crystal; symmetry; observed; functional; result
orthorhombic Ga2Ag2Sr5; Cmce; -; r2SCAN meta-GGA; "energy above the hull (EAH) 65 meV atom⁻¹; cohesive energy per atom 2.56 eV/atom; DOS at the Fermi level 0.81 per eV per atom; Sommerfeld parameter γ from the bare DOS at EF 17.19 mJ/(mol K²); theoretical density 4.37 g/cm^3"
orthorhombic Pd3HfMg2; Cmmm; -; r2SCAN meta-GGA; "energy above the hull (EAH) 0.0 meV atom⁻¹; cohesive energy per atom 4.40 eV/atom; DOS at the Fermi level 0.44 per eV per atom; Sommerfeld parameter γ from the bare DOS at EF 6.30 mJ/(mol K²); theoretical density 9.01 g/cm^3; ΔEf with SOC -0.719 eV/atom"
tetragonal Rh4RuTa5; P4/mmm; -; r2SCAN meta-GGA; "energy above the hull (EAH) 58 meV atom⁻¹; cohesive energy per atom 7.23 eV/atom; DOS at the Fermi level 0.81 per eV per atom; Sommerfeld parameter γ from the bare DOS at EF 19.1 mJ/(mol K²); theoretical density 15.02 g/cm^3; ΔEf with SOC -0.452 eV/atom"
orthorhombic Fe4Sc3Si4; Immm; -; r2SCAN meta-GGA; "energy above the hull (EAH) 21 meV atom⁻¹; cohesive energy per atom 5.06 eV/atom; DOS at the Fermi level 0.62 per eV per atom; Sommerfeld parameter γ from the bare DOS at EF 16.1 mJ/(mol K²); theoretical density 4.77 g/cm^3"
monoclinic Al3Mn4Ta2C3; C2/c; -; r2SCAN meta-GGA; "energy above the hull (EAH) 84 meV atom⁻¹; cohesive energy per atom 5.52 eV/atom; DOS at the Fermi level 0.41 per eV per atom; Sommerfeld parameter γ from the bare DOS at EF 11.5 mJ/(mol K²); theoretical density 8.12 g/cm^3; ΔEf with SOC -0.319 eV/atom"
monoclinic Ga2Au7Sr2; C2/m; -; r2SCAN meta-GGA; "energy above the hull (EAH) 79 meV atom⁻¹; cohesive energy per atom 3.52 eV/atom; DOS at the Fermi level 0.38 per eV per atom; Sommerfeld parameter γ from the bare DOS at EF 10.0 mJ/(mol K²); theoretical density 11.67 g/cm^3; ΔEf with SOC -0.500 eV/atom"
orthorhombic CuNi14As; Amm2; -; r2SCAN meta-GGA; "energy above the hull (EAH) 55 meV atom⁻¹; cohesive energy per atom 4.49 eV/atom; DOS at the Fermi level 1.10 per eV per atom; Sommerfeld parameter γ from the bare DOS at EF 41.6 mJ/(mol K²); theoretical density 9.25 g/cm^3"
monoclinic CuPt3Pd2; C2/c; -; r2SCAN meta-GGA; "energy above the hull (EAH) 21 meV atom⁻¹; cohesive energy per atom 4.93 eV/atom; DOS at the Fermi level 1.29 per eV per atom; Sommerfeld parameter γ from the bare DOS at EF 18.24 mJ/(mol K²); theoretical density 16.35 g/cm^3; ΔEf with SOC -0.079 eV/atom"
tetragonal Ga3Nd5; I4/mcm; -; r2SCAN meta-GGA; "energy above the hull (EAH) 14 meV atom⁻¹; DOS at the Fermi level 0.99 per eV per atom; Sommerfeld parameter γ from the bare DOS at EF 18.56 mJ/(mol K²); theoretical density 6.83 g/cm^3; net non-4f magnetic moment 1.22 μB per formula unit"
rhombohedral Ni3Sc; R-3m; -; r2SCAN meta-GGA; "energy above the hull (EAH) 0.0 meV atom⁻¹; cohesive energy per atom 4.90 eV/atom; DOS at the Fermi level 0.81 per eV per atom; Sommerfeld parameter γ from the bare DOS at EF 7.64 mJ/(mol K²); theoretical density 7.12 g/cm^3"
monoclinic InAg2F6; P21/c; -; r2SCAN meta-GGA; "energy above the hull (EAH) 59 meV atom⁻¹; cohesive energy per atom 3.39 eV/atom; DOS at the Fermi level 0.21 per eV per atom; Sommerfeld parameter γ from the bare DOS at EF 4.41 mJ/(mol K²); theoretical density 5.12 g/cm^3"
monoclinic CoZr2; C2/m; CoZr2 (I4/mcm): Sommerfeld coefficient 27.99 mJ/(mol K²) (at a low temperature, by calorimetry); r2SCAN meta-GGA; "energy above the hull (EAH) 55 meV atom⁻¹; DOS at the Fermi level 0.81 per eV per atom; Sommerfeld parameter γ from the bare DOS at EF 5.73 mJ/(mol K²); theoretical density 7.14 g/cm^3"
orthorhombic IrRhZr2Ge2; Pmc21; -; r2SCAN meta-GGA; "energy above the hull (EAH) 0.0 meV atom⁻¹; cohesive energy per atom 6.27 eV/atom; DOS at the Fermi level 0.60 per eV per atom; Sommerfeld parameter γ from the bare DOS at EF 8.46 mJ/(mol K²); theoretical density 10.3 g/cm^3; ΔEf with SOC -0.988 eV/atom"
cubic Ag2Ca; Fd-3m; -; r2SCAN meta-GGA; "energy above the hull (EAH) 34 meV atom⁻¹; cohesive energy per atom 2.85 eV/atom; DOS at the Fermi level 0.53 per eV per atom; Sommerfeld parameter γ from the bare DOS at EF 3.72 mJ/(mol K²); theoretical density 6.40 g/cm^3"
orthorhombic Rh3Sr3Si2; Pnma; -; r2SCAN meta-GGA; "energy above the hull (EAH) 47 meV atom⁻¹; cohesive energy per atom 4.56 eV/atom; DOS at the Fermi level 0.51 per eV per atom; Sommerfeld parameter γ from the bare DOS at EF 9.68 mJ/(mol K²); theoretical density 5.88 g/cm^3"
orthorhombic In4RuSr; Cmcm; -; r2SCAN meta-GGA; "energy above the hull (EAH) 123 meV atom⁻¹; cohesive energy per atom 3.24 eV/atom; DOS at the Fermi level 0.68 per eV per atom; Sommerfeld parameter γ from the bare DOS at EF 9.66 mJ/(mol K²); theoretical density 7.32 g/cm^3"
monoclinic SnZnY2; P21/m; -; r2SCAN meta-GGA; "energy above the hull (EAH) 66 meV atom⁻¹; cohesive energy per atom 3.89 eV/atom; DOS at the Fermi level 0.67 per eV per atom; Sommerfeld parameter γ from the bare DOS at EF 6.36 mJ/(mol K²); theoretical density 5.83 g/cm^3; ΔEf with SOC -0.653 eV/atom"
BaZn3Ga2; C2/m; -; r2SCAN meta-GGA; "energy above the hull (EAH) 109 meV atom⁻¹; cohesive energy per atom 2.28 eV/atom; DOS at the Fermi level 0.26 per eV per atom; Sommerfeld parameter γ from the bare DOS at EF 3.72 mJ/(mol K²); theoretical density 6.42 g/cm^3"
hexagonal Ir6WTi; P-6m2; -; r2SCAN meta-GGA; "energy above the hull (EAH) 0.0 meV atom⁻¹; cohesive energy per atom 7.52 eV/atom; DOS at the Fermi level 0.36 per eV per atom; Sommerfeld parameter γ from the bare DOS at EF 6.80 mJ/(mol K²); theoretical density 20.03 g/cm^3; ΔEf with SOC -0.592 eV/atom"
tetragonal YLa4Te5; I4/m; -; r²SCAN+rVV10; "energy above the hull (EAH) 13 meV atom⁻¹; cohesive energy per atom 5.15 eV/atom; DOS at the Fermi level 0.68 per eV per atom; Sommerfeld parameter γ from the bare DOS at EF 16.1 mJ/(mol K²); theoretical density 6.51 g/cm^3; ΔEf with SOC -1.769 eV/atom"
cubic yttrium sesquicarbide (Y2C3); I-43d; "Sommerfeld coefficient 6.3 mJ/(mol K²) (Pu2C3 type), density 5.09 g/cm³ (Pu2C3 type, X-ray density; prepared at 70 kbar, 1300 C, X-ray diffraction)"; r2SCAN meta-GGA; "energy above the hull (EAH) 70 meV atom⁻¹; cohesive energy per atom 6.61 eV/atom; DOS at the Fermi level 0.24 per eV per atom; Sommerfeld parameter γ from the bare DOS at EF 2.85 mJ/(mol K²); theoretical density 5.07 g/cm^3"
monoclinic Zn2PtCa8; Cm; -; r2SCAN meta-GGA; "energy above the hull (EAH) 74 meV atom⁻¹; cohesive energy per atom 2.55 eV/atom; DOS at the Fermi level 0.76 per eV per atom; Sommerfeld parameter γ from the bare DOS at EF 19.7 mJ/(mol K²); theoretical density 2.97 g/cm^3; ΔEf with SOC -0.247 eV/atom"
tetragonal Sn3Cu4Ca2Ge; P-4m2; -; r2SCAN meta-GGA; "energy above the hull (EAH) 58 meV atom⁻¹; cohesive energy per atom 3.64 eV/atom; DOS at the Fermi level 0.36 per eV per atom; Sommerfeld parameter γ from the bare DOS at EF 8.5 mJ/(mol K²); theoretical density 6.30 g/cm^3; ΔEf with SOC -0.299 eV/atom"
hexagonal NiMnSi; P-62m; -; r2SCAN meta-GGA; "energy above the hull (EAH) 6 meV atom⁻¹; cohesive energy per atom 4.71 eV/atom; DOS at the Fermi level 0.24 per eV per atom; Sommerfeld parameter γ from the bare DOS at EF 1.68 mJ/(mol K²); theoretical density 6.50 g/cm^3"
orthorhombic V3F10; Pmma; -; r²SCAN+U; "energy above the hull (EAH) 55 meV atom⁻¹; DOS at the Fermi level 0.26 per eV per atom; Sommerfeld parameter γ from the bare DOS at EF 7.9 mJ/(mol K²); theoretical density 3.40 g/cm^3"
triclinic Bi4CoFe3O24As4; P-1; -; r²SCAN+U; "energy above the hull (EAH) 133 meV atom⁻¹; DOS at the Fermi level 0.13 per eV per atom; Sommerfeld parameter γ from the bare DOS at EF 10.8 mJ/(mol K²); theoretical density 6.25 g/cm^3; ΔEf with SOC -1.270 eV/atom"
orthorhombic Al5AuIrLa; Imm2; -; r2SCAN meta-GGA; "energy above the hull (EAH) 53 meV atom⁻¹; cohesive energy per atom 4.79 eV/atom; DOS at the Fermi level 0.29 per eV per atom; Sommerfeld parameter γ from the bare DOS at EF 5.44 mJ/(mol K²); theoretical density 7.28 g/cm^3; ΔEf with SOC -0.743 eV/atom"
orthorhombic Cu5Ni6Si; Cmmm; -; r2SCAN meta-GGA; "energy above the hull (EAH) 57 meV atom⁻¹; cohesive energy per atom 4.43 eV/atom; DOS at the Fermi level 0.29 per eV per atom; Sommerfeld parameter γ from the bare DOS at EF 8.3 mJ/(mol K²); theoretical density 8.92 g/cm^3"
orthorhombic Rh6CoV2; Fmmm; -; r2SCAN meta-GGA; "energy above the hull (EAH) 89 meV atom⁻¹; cohesive energy per atom 5.48 eV/atom; DOS at the Fermi level 0.70 per eV per atom; Sommerfeld parameter γ from the bare DOS at EF 14.94 mJ/(mol K²); theoretical density 10.83 g/cm^3"
tetragonal Bi2NiCa; P4/nmm; -; r²SCAN+rVV10; "energy above the hull (EAH) 60 meV atom⁻¹; cohesive energy per atom 3.48 eV/atom; DOS at the Fermi level 0.58 per eV per atom; Sommerfeld parameter γ from the bare DOS at EF 5.44 mJ/(mol K²); theoretical density 8.68 g/cm^3; ΔEf with SOC -0.400 eV/atom"
orthorhombic In2ZnMg2; Amm2; -; r2SCAN meta-GGA; "energy above the hull (EAH) 69 meV atom⁻¹; cohesive energy per atom 2.00 eV/atom; DOS at the Fermi level 0.38 per eV per atom; Sommerfeld parameter γ from the bare DOS at EF 4.45 mJ/(mol K²); theoretical density 5.34 g/cm^3"
Cu10In7; C2/m; -; r2SCAN meta-GGA; "energy above the hull (EAH) 0.0 meV atom⁻¹; cohesive energy per atom 3.33 eV/atom; DOS at the Fermi level 0.22 per eV per atom; Sommerfeld parameter γ from the bare DOS at EF 8.7 mJ/(mol K²); theoretical density 8.73 g/cm^3"